First-principles data

Compound, Symmetry, Case, Functional, Remark, Result, measured
monazite-type lead(II) selenate, -, at T = 300 K, r2SCAN meta-GGA, -, lattice thermal conductivity along the a axis 1.0 W/(m K); lattice thermal conductivity along [010] 0.77 W/(m K); lattice thermal conductivity along [001] 0.87 W/(m K), -
CuZn(110) in contact with TaN(101̄1) (ε-TaN structure), -, -, r2SCAN+rVV10, -, "interfacial cleavage energy 2.44 J/m^2; effective work of adhesion min(W_sep, 2γ_metal) 2.44 J/m^2; equilibrium contact angle 59 deg; separation between the metal and substrate slabs 1.67 Å", -
Ca₂Bi₂Se₅, P3̄m1, -, r2SCAN + spin-orbit coupling, "The undoped crystal's own electrons and holes change the coefficient by 10 μV/K or more up to 10¹⁸ per cm³ at 600 K and up to 10¹⁹ at 900 K, and the second set's often at heavier doping and lower temperature too. Those values, of which some even have their sign reversed, hang on the gap, and on giving electrons and holes the same relaxation time. r2SCAN usually makes a gap too narrow. HSE06 gives these bands a gap of 0.72 eV", undoped electrical conductivity over relaxation time along the a axis at 300 K 4.2e-05 ×10¹⁸ per Ω m s; undoped electrical conductivity over relaxation time along the a axis at 600 K 0.019 ×10¹⁸ per Ω m s; undoped electrical conductivity over relaxation time along the a axis at 900 K 0.18 ×10¹⁸ per Ω m s; intrinsic σ/τ along c at 300 K 1.1e-05 ×10¹⁸ per Ω m s; intrinsic σ/τ along c at 600 K 0.0032 ×10¹⁸ per Ω m s; intrinsic σ/τ along c at 900 K 0.020 ×10¹⁸ per Ω m s, -
GaNbO₄ (gallium orthoniobate), C2/m, "Mg atom occupying a Ga lattice site, growth conditions most conducive to defect formation", r2SCAN with HSE06 band edges, -, formation energy at the VBM for charge state +2 0.81 eV; formation energy at the VBM for charge state 0 2.42 eV; formation energy at the VBM for charge state -1 3.29 eV, -
Mg₃N₂ (trimagnesium dinitride), P6₃/mmc, -, r2SCAN meta-GGA, -, softest optical mode frequency at q = 0 (negative if unstable) 144.1 cm-1; directionally averaged lattice thermal conductivity κL at 300 K 11.64 W/(m K); lattice thermal conductivity perpendicular to the c axis at 300 K 10.17 W/(m K); phonon thermal conductivity along the c-axis at 300 K 14.58 W/(m K); orientation-averaged phonon thermal conductivity at 300 K for isotopically pure material 11.88 W/(m K), -
skutterudite cobalt triantimonide, -, -, DFT (PBEsol), -, V/N 22.7 Å³/atom, volume = 23.69 Å³/atom (diffraction)
Mg₂Si₂P₃Bi, C2, -, MS1, doubtful, reciprocal of the direction-averaged inverse hole effective mass 0.323 m_0, -
SrAg2SiS4, I222, -, r2SCAN meta-GGA, -, formation energy per atom -1.02 eV/atom, -
ε-Cu₁₅Si₄(100) grown on cubic BaS(100), -, -, r2SCAN+rVV10, this method failed a lab check: work of separation, work of separation (WoS) 0.98 J/m^2, -
MgLi₂SnSe₃Te, Cm, -, r2SCAN meta-GGA, -, formation energy per atom -1.02 eV/atom, -
CrOCl (chromium(III) oxide chloride), Pmmn, at T = 300 K, r2SCAN+U+rVV10, -, κ_lat 28 W/(m K); lattice thermal conductivity κl in the absence of isotopic disorder 30 W/(m K); lattice thermal conductivity κL for 100 nm grains 15 W/(m K); thermal diffusivity due to phonons 14 mm²/s; isochoric heat capacity per unit volume 2.07 MJ/(m³ K); mode-heat-capacity-weighted average anharmonic linewidth as a percentage of frequency 0.65, "thermal conductivity = 21.6 W/(m K) (single crystal, in the basal plane, 300 K, frequency-domain thermoreflectance)"
Sm₂OS₂, P2₁/c, at T = 600 K, r2SCAN meta-GGA, -, lattice thermal conductivity along the a axis 1.7 W/(m K); lattice thermal conductivity along [010] 2.1 W/(m K); lattice thermal conductivity along [001] 1.8 W/(m K), -